| formula | symmetry | case | measured | functional | mean atomic volume [A^3/atom] |
|---|---|---|---|---|---|
| Ge1 Rh1 Sc1 | P-62m | +1.6% strain applied along the [11-20] axis | - | SevenNet-l3i5 (machine-learned potential) | 16.8 |
| GaVO4 | Cmcm | - | - | r²SCAN | 11.4 |
| EuSb2F12 | C2 | - | - | r2SCAN+rVV10 | 14.8 |
| C<sub>14</sub>H<sub>12</sub>O<sub>8</sub>Zn<sub>2</sub> | I4<sub>1</sub>/a | - | - | r2SCAN+rVV10 | 9.2 |
| Al3 Cr1 | Pmmn | - | - | r²SCAN | 14.7 |
| YScPtAg | P4mm | - | - | r²SCAN | 20.6 |
| CH4N6 | P21/c | - | volume = 9.62 Å³/atom (293 K, diffraction) | r2SCAN+rVV10 | 8.9 |
| Br7 S1 Ta3 | Cm | - | - | r2SCAN+D3(BJ) | 25.1 |
| Cu2 Ge1 S2 Se1 | Cc | - | - | SOGGA | 18.7 |
| Au2 Lu1 O6 Sc1 | P2/m | under biaxial strain of +4.5% in the (100) plane | - | optB88-vdW | 14.6 |
| SrGe5 | Imma | - | - | r²SCAN | 22.4 |
| Cu1 Ta1 | P-6m2 | - | - | TM | 15.1 |
| SrBiFeNbO6 | R3 | - | - | r²SCAN | 13.2 |
| C<sub>6</sub>H<sub>16</sub>Br<sub>6</sub>N<sub>4</sub>O<sub>4</sub>Re | P-1 | - | volume = 13.01 Å³/atom (120 K, diffraction) | r2SCAN+rVV10 | 12.6 |
| In4 La1 Pd2 Y1 | Amm2 | - | - | r²SCAN | 22.9 |
| Au1 Ga1 | Pnma | - | volume = 17.14 Å³/atom (diffraction) | PBEsol | 17.4 |
| MgCd2ZnSe4 | Pm | at 1 GPa | - | r²SCAN | 26.2 |
| CuPd(HCO3)(NO3)3 | P21 | - | - | r2SCAN+U+rVV10 | 12.2 |
| K2NiF4-type Ca2SiO4 | I4/mmm | - | Ca2SiO4 (P21/c): volume = 12.38 Å³/atom (diffraction) | PBE0 | 10.6 |
| Al5 Cu1 Ir1 Nb1 | P3m1 | - | - | TM | 15.3 |
| C13HF9N2 | P-1 | - | - | r2SCAN+rVV10 | 11.1 |
| Cu1 O2 Tl1 | P-4m2 | - | - | PBEsol | 14.2 |
| Ir4 P4 S1 Te3 | R3 | under biaxial strain of +1.5% in the (0001) plane | - | HSE06 | 17.9 |
| O6 Ru1 Sr1 Te1 | P312 | - | - | r2SCAN+D3(BJ) | 14.0 |
| Ru4 Ti3 V1 | Im-3m | - | - | r²SCAN | 14.2 |
| SrSnSO6 | P312 | - | - | vdW-DF2 | 13.8 |
| Ca1 La2 Pd2 | P4/mbm | - | - | r²SCAN | 27.1 |
| Lu2 O2 S1 | P-3m1 | - | - | HSE06 | 15.5 |
| (NH<sub>4</sub>)<sub>2</sub>C<sub>6</sub>O<sub>8</sub>N<sub>6</sub> | C2/m | - | volume = 9.69 Å³/atom (294 K, diffraction) | r2SCAN+rVV10 | 9.2 |
| Co1 Ni3 Pd3 | Imm2 | - | - | PBEsol | 12.4 |
| Al5 Co1 Fe4 | P4/mmm | - | - | r²SCAN | 12.5 |
| As2 Ru2 Se1 Te1 | P-1 | - | - | HSE06 | 18.4 |